Calculated properties

MoMn3B4 (Pm), double counting: fixed, kelvin: 600; PBEsol+DMFT at 600 K with a fixed double counting; minimum of the magnetic-ion character at the VBM and at the CBM (DMFT, 0 if gapless or if the gap is set by a wide band) 0.0 %
NiAs-type NiTe (P63/mmc, hexagonal); GGA-PBE; volume per atom 18 Å^3/atom; vs measured: volume 18.15 Å³/atom (diffraction)
Ba2LaAsO6 (Fm-3m, cubic); r²SCAN; ε(0) 23
SbAlN2 (R-3m, rhombohedral); r²SCAN+rVV10; density of electronic states g(E) within roughly 0.2 eV on either side of the Fermi level 0.139 states/eV per atom
Li2MoO3 (C2/m, monoclinic); r²SCAN+U; ρ 4.67 g/cm3; decomposition energy (negative if stable) 7 meV atom⁻¹; vs measured: Li2MoO3 (α, cubic, Fm-3m): density 4.89 g/cm³ (X-ray density, X-ray diffraction)
In4As2Se3 (P3m1, trigonal); HSE; theoretical energy gap 0.4 eV
LaSO (Cmce, orthorhombic); r²SCAN; formation energy -2.9 eV/atom
ZrMnIr2 (Fm-3m); r²SCAN; ρ 13.67 g/cm3; decomposition energy (negative if stable) -15 meV atom⁻¹; E_coh per atom 6.53 eV/atom; total DOS at the Fermi energy 0.20 per eV per atom
Rb2ReI2Cl4 (I4/m, tetragonal); r²SCAN; r2SCAN saturation magnetization μ_0M_s 0.00 T
Mn6Ru2Pt (I4/mmm); r²SCAN; max. atomic moment 3.83 μ_B; saturation magnetic polarisation J_s 0.00 T; magnitude of the spin polarization at the Fermi level 0.0 %; min(E_non-FM) − E_FM -295 meV per magnetic atom
Y2PaNH4 (R3m, rhombohedral); PBEsol, at 300 K with vibrations; mean atomic volume at T = 300 K from the PBEsol functional with lattice vibrations 12.31 Å^3/atom
CsCrBr3 (P4/mbm, tetragonal); r²SCAN+U+rVV10; max. atomic moment 3.61 μ_B; saturation magnetic polarisation J_s 0.31 T; magnitude of the spin polarization at the Fermi level 100 %; min(E_non-FM) − E_FM 10 meV per magnetic atom